DFT results

At the r²SCAN + spin-orbit coupling level, Ru$_3$Al$_2$Si$_3$ (P$\bar{1}$) (remark: The undoped crystal's own electrons and holes change the coefficient by 10 μV/K or more up to 10¹⁸ per cm³ at 300 K, up to 10¹⁹ at 600 K and up to 10²⁰ at 900 K, and the second set's often at heavier doping and lower temperature too. Those values hang on the gap, and on giving electrons and holes the same relaxation time. HSE06 gives these bands a gap of 0.60 eV) shows an intrinsic Seebeck coefficient at 300 K with DOS scattering of 336 μV/K, an intrinsic Seebeck coefficient at 600 K with DOS scattering of 175 μV/K and an intrinsic Seebeck coefficient at 900 K with DOS scattering of 120 μV/K. At the r2SCAN level, La3Au4Zn7 (C2/m) shows an optical absorption per unit volume of a small spherical particle in water between 400 and 700 nm of 20 μm²/μm³ and an optical absorption per unit volume of a small spherical particle in water between 700 and 1350 nm of 4.4 μm²/μm³. According to HSE06, PtCoO2 (R-3m) (+2.25% shear strain between [1-100] and [0001]) has a calculated bandgap of 0.00 eV. Experiment gives unstrained PtCoO2 (delafossite 3R, R-3m) a band gap of 0 eV (metallic, no gap). According to BEEF-vdW, hexagonal praseodymium(III) oxide has an E$_f$ of -3.32 eV per atom. As measured, it has a formation enthalpy of -1810 kJ/mol, or -3.751 eV/atom (powder, 298 K, solution calorimetry). According to r²SCAN+rVV10, C$_{14}$H$_2$F$_{10}$N$_2$ (P2$_1$/c) has a conduction-band effective mass of 2.80 m0. According to HSE06, an As-for-Y substitution in a-Y$_{40}$O$_{60}$ (arithmetic mean over sites) (remark: this method failed its lab check; a learned potential made the glass) has an effective correlation energy U_eff at q = +1 of -1.47 eV and an effective correlation energy U_eff at q = 0 of 2.50 eV. According to r2SCAN, Sr6Fe(CN2)2N3 (P21212) has a net magnetization of 0.00 μB/atom. According to r2SCAN, La$_2$MgIr$_3$Si$_4$ (P$\bar{4}$m2) has a free-carrier plasma frequency of 3.69 eV, an rms Fermi velocity ⟨v_F²⟩^(1/2) of 4.20 ×10⁵ m/s, a ρ$_{0λ}$ product of 16.5 ×10⁻¹⁶ Ω m², a minimum unscreened plasma frequency of 2.00 eV, a Drude plasma energy (maximum over directions) of 4.30 eV and a product of resistivity and electron mean free path along the most favourable axis of 12.6 ×10⁻¹⁶ Ω m².